First-principles data

Formula	Space group	System	Functional	Remark	Net magnetic moment [μB per atom]	experiment
Pu2NaF6	#139	-	r2SCAN+U	-	0.00	-
NbRuCoTi	F-43m	-	WC	not the ground state	0.39	-
BiPtLa3	#62	-	r2SCAN+rVV10	-	0.00	-
GaCr4Te4Se4	#216	on the lattice of Mo4GaTe4Se4	DFT (PBEsol)	-	0.08	-
AlCu3Ti2	#65	-	HSE12s	doubtful: it relaxed to a cell whose proportions differ from the given one's by over 8%	0.47	-
NpCd2Na3Se6	#12	-	r2SCAN+rVV10	-	0.00	-
WB2O6	#13	-	DFT (r2SCAN)	-	0.00	-
Ni11Ta2Ti2Te	#119	-	DFT (r2SCAN)	-	0.00	-
rhombohedral Ni3S2	-	-	vdW-DF3-opt2	-	0.00	-
Y2CeCs3S6	#12	-	r2SCAN+rVV10	-	0.08	-
Fe5O7F3	Pmn21	-	r2SCAN+U	-	0.00	-
TaO2F5	#44	-	r2SCAN+rVV10	-	0.00	-
Zn3V9O16	C2	-	r2SCAN+U	-	0.00	-
FeTi2Hf8Sb5	#97	-	DFT (r2SCAN)	-	0.13	-
VEuO4	-	thin film exposing the (001) face, about 11 Å thick, with Se for the outermost O	hybrid DFT (HSE06)	doubtful: the k-mesh, or the interpolation on it, may be too coarse	1.14	-
AlFe6Si	#123	-	DFT (r2SCAN)	-	1.81	Fe3Al0.5Si0.5 (alloy, Fm-3m): saturation moment per atom 1.18 μB (spontaneous magnetisation at 300 K, vibrating sample magnetometer)
CuSiO3	#36	-	r2SCAN+U	the magnetic order is undecided	0.00	-
Zn3Mg2TeS4	#119	-	hybrid DFT (HSE06)	-	0.00	-
B1 ErAs	-	-	DFT (r2SCAN)	4f moments left out	0.00	-
GaMnGe	#129	-1.2% biaxial strain in the (100) plane	DFT (PBEsol)	-	0.55	unstrained GaMnGe (P4/nmm): net moment 0.553 μB/atom (at 4.2 K, from the saturation magnetisation)
Ag2KCl3	#71	-	r2SCAN+rVV10	-	0.00	-
EuLuS2	R-3m	-	DFT (r2SCAN)	-	0.00	-
AgBaF4	#15	-	DFT (r2SCAN)	-	0.17	-
Sn2CrF6	#2	-	r2SCAN+U+rVV10	-	0.00	-
GaAg5Pd6	#71	-	DFT (r2SCAN)	-	0.00	-
Bi3V16O32	P1	-	r2SCAN+U	the magnetic order is undecided	0.45	-
CoUGe	#194	-	DFT (r2SCAN)	-	0.34	CoUGe (orthorhombic TiNiSi-type, Pnma): saturation moment per atom 0.01667 μB (single crystal)
Ta2FeZn3N6	#4	-	DFT (r2SCAN)	-	0.00	-
PtNO2F6	#65	at 6 GPa	DFT (LDA)	-	0.00	-
monoclinic EuI2(0 0 1) surface	-	7.7 Å film	hybrid DFT (HSE06)	-	2.33	-
Be2GeSiAs4	P21	-	r2SCAN+rVV10	-	0.00	-
CNCl	#59	-	DFT (r2SCAN)	-	0.00	-